First-principles data

LaIr2GeSi (I4mm) by DFT (r2SCAN) -> smallest principal value of the phonon-limited resistivity tensor at room temperature 9.64 uOhm cm, resistivity anisotropy ρ<sub>max</sub>/ρ<sub>min</sub> 3.01, Ziman resistivity ρ<sub>e</sub>-ph at T = 77 K (r²SCAN) 2.79 uOhm cm, temperature coefficient of resistivity (TCR) due to electron-phonon scattering at room temperature, calculated with r2SCAN 0.37 % per K, r2SCAN Drude scattering time τ at room temperature 16.9 fs, r2SCAN plasma frequency 4.08 eV
ZnNiO2 (R-3m) by r2SCAN+U -> calculated E<sub>g</sub> (direct) 2.34 eV
Li3AlF6 (Fm-3m) by r2SCAN, of the electrons alone, at long wavelengths -> Δn 0.000, RI 1.388 [observed: Li3AlF6 (Pna21): refractive index = 1.3714]
ordered Ta<sub>0.5</sub>Nb<sub>0.5</sub> (P4/nmm, tetragonal), lattice parameters set to TaMo values by DFT (PBE) -> N(E) within ~0.2 eV of E<sub>F</sub> 1.223 states/eV per atom, average v<sub>F</sub> 5.497 10⁵ m/s
Mn<sub>2</sub>Fe<sub>2</sub>Rh<sub>4</sub>B (manganese iron rhodium boride) (P4/mmm, tetragonal) by DFT (r2SCAN) -> V/N 13.2 Å³ per atom
AlBN<sub>2</sub> (P-4m2, tetragonal), (001) plane strained biaxially by +1.5% by DFT (PBEsol) -> elastic stiffness c33 469.6 GPa, elastic stiffness c44 210.2 GPa, total energy per atom referenced to zero strain 5.276 meV atom⁻¹, average in-plane stress (tensile positive) 6.911 GPa, VRH Poisson's ratio 0.215, isotropic aggregate V<sub>P</sub> 12.04 km s⁻¹
Ag<sub>2</sub>AuSn intermetallic (P3m1, trigonal), lattice parameters set to Ag<sub>2</sub>CuSn values by DFT (PBEsol) -> average v<sub>F</sub> 9.927 10⁵ m/s
CsK<sub>3</sub>SeS<sub>5</sub> (Cm, monoclinic) by PET-OMAD-S+D3(BJ) (machine-learned potential) -> formation enthalpy -0.99 eV/atom
Pd<sub>2</sub>In<sub>3</sub> intermetallic (P-3m1, trigonal) by DFT (r2SCAN) -> magnetization M 0.00 μB per atom
YAlN<sub>2</sub> (yttrium aluminum nitride) (P3m1, trigonal) by DFT (LDA) -> frequency of the lowest Γ-point optical mode (negative values denote imaginary frequencies) 171.3 1/cm, orientationally averaged electronic relative permittivity ε<sub>r</sub>,∞ 6.226, long-wavelength index of refraction (isotropic average) 2.495, birefringence (n<sub>e</sub> − n<sub>o</sub>) -0.143
CaMgAl intermetallic (Imma, orthorhombic) by DFT (r2SCAN) -> flat-surface solar absorptance 30 %, −Re(ε)/Im(ε) at a wavelength of 300 nm 0.90, spectral reflectance at 300 nm 58 %, light transmittance τ<sub>v</sub> of a layer of thickness 10 nm under daylight illumination 33 %, reflectivity difference ΔR between polarisations at λ = 300 nm 16 points
LaZrRh<sub>2</sub> intermetallic (Pm-3m, cubic) by r2SCAN+rVV10 -> ρ 9.07 g/cm^3, cohesive energy 6.14 eV/atom, N(E<sub>F</sub>) 0.79 per eV per atom
MgSiNi3 (Pm-3m) by DFT (PBEsol) -> frequency of the lowest Γ-point optical mode (negative values denote imaginary frequencies) -157.6 1/cm
KYZnTe<sub>3</sub> (potassium yttrium zinc telluride) (Cmcm, orthorhombic) by r2SCAN+rVV10 -> magnetization M 0.00 μB per atom
gallium antimonide-I by DFT (PBEsol) -> V/N 28.5 Å³ per atom
2H-YCuO2 (P63/mmc) by BEEF-vdW -> V/N 15.9 Å³ per atom
CsNbMoO6 (Ima2) by DD-r2SCANH with spin-orbit coupling -> DD-r²SCANH E<sub>g</sub>(min. direct) − E<sub>g</sub>(fundamental) 0.14 eV
pyrite-type platinum diphosphide (Pa-3, cubic) by PET-OMAD-S (machine-learned potential) -> isotropic aggregate V<sub>P</sub> 5.727 km s⁻¹, aggregate shear-wave velocity V<sub>S</sub> 3.271 km s⁻¹, Debye temperature (elastic) 435.1 K
trilithium heptaphosphide (P6<sub>3</sub>, hexagonal) by hybrid DFT (HSE06) -> calculated band-gap energy 3.20 eV
BaLaScHfO6 (R3) by hybrid DFT (HSE06) -> V/N 14.0 Å³ per atom
boron nitride (P-6m2, hexagonal), -4.5% biaxial strain in (0001), no Poisson relaxation by HSE03 -> calculated band-gap energy 5.68 eV [observed: unstrained BN (P-6m2): optical gap = 6.04 eV (deep-UV cryogenic micro-photoluminescence of the exciton)]
Sr<sub>2</sub>AsI (R-3m, rhombohedral) by DFT (PBEsol) -> frequency of the lowest Γ-point optical mode (negative values denote imaginary frequencies) 58.85 1/cm, average lattice thermal conductivity at room temperature 1.543 W/m·K, basal-plane (⊥ c) lattice thermal conductivity at room temperature 1.767 W/m·K, c-axis lattice thermal conductivity at room temperature 1.095 W/m·K, Tr(κ<sub>L</sub>)/3 at room temperature with zero isotopic mass variance 1.544 W/m·K
cubic Laves phase CaIr<sub>2</sub> by DFT (r2SCAN) -> N(E) within ~0.2 eV of E<sub>F</sub> 0.902 states/eV per atom
MnNi4Al (Cmcm), transition: Curie by PBE linear response -> θ<sub>CW</sub> (linear response) 718 K, linear-response magnon bandwidth W 114 meV, D<sub>sw</sub> (linear response) 327 meV Å²